Simulation summary

[DFT (r2SCAN)] Pd-doped Cu₉Al₄ (Pd on 11/36 Cu sites) (remark: it fails the test of stability): volume change vs. the unreacted elements = -3.74 %, ΔH_f = -0.416 eV/atom, ΔE vs. competing phases = 0.057 eV/atom
[PBEsol+DMFT] NbPS₂Sr [P4/mmm, No. 123]: Sommerfeld coefficient = 4.110 mJ/(mol K²)
[DFT (r2SCAN)] Zr4NbZn3 [P4/mmm]: E above hull = 34 meV/atom, cohesive energy E_c = 4.41 eV atom⁻¹, total DOS at the Fermi energy = 0.76 per eV per atom, Sommerfeld parameter γ from the bare DOS at E_F = 14.40 mJ/(mol K²), calculated density = 7.16 g/cm^3
[DFT (r2SCAN)] CoMg₃Pd₂Sn₃ [P6̄2m, No. 189]: E above hull = 37 meV/atom, cohesive energy E_c = 3.47 eV atom⁻¹, total DOS at the Fermi energy = 0.32 per eV per atom, Sommerfeld parameter γ from the bare DOS at E_F = 6.84 mJ/(mol K²), calculated density = 7.17 g/cm^3, formation energy with SOC = -0.370 eV atom⁻¹
[PBEsol+DMFT] AgCo₃NbTa [R3m, No. 160]: Sommerfeld coefficient = 13.200 mJ/(mol K²)
[DFT-PBEsol] MgO₄S [Cmcm, No. 63], P = 5 GPa: lowest Γ-point phonon frequency excluding acoustic modes (imaginary reported as negative) = 147.9 cm^-1, mean coefficient of linear thermal expansion at room temperature = 9.463 ppm/°C, heat-capacity-weighted average of the mode Grüneisen parameters at room temperature = 1.014, C_P(T = 300 K) = 94.98 J/(mol K), absolute entropy at 298.15 K = 84.66 J/(mol K); vs experiment: MgO4S (Cmcm) at ambient pressure: linear thermal expansion coefficient 12.5 10⁻⁶/K (300 K, neutron powder diffraction); MgO4S (orthorhombic) at ambient pressure: standard entropy 91.6 J/(mol K) (298 K); MgO4S (phase not stated) at ambient pressure: heat capacity 23.06 cal/(mol K) (298 K)
[DFT (r2SCAN)] CuLi₇N₄Yb₂ [Imm2, No. 44]: E above hull = 83 meV/atom, cohesive energy E_c = 3.35 eV atom⁻¹, total DOS at the Fermi energy = 0.29 per eV per atom, Sommerfeld parameter γ from the bare DOS at E_F = 9.5 mJ/(mol K²), calculated density = 4.97 g/cm^3, formation energy with SOC = -0.632 eV atom⁻¹
[PET-MAD, harmonic, at constant volume, on a structure that the potential relaxed and DFT didn't] AuSrTa₃ [Pmma, No. 51]: harmonic heat capacity at 298 K by a learned potential = 122.0 J/(mol K)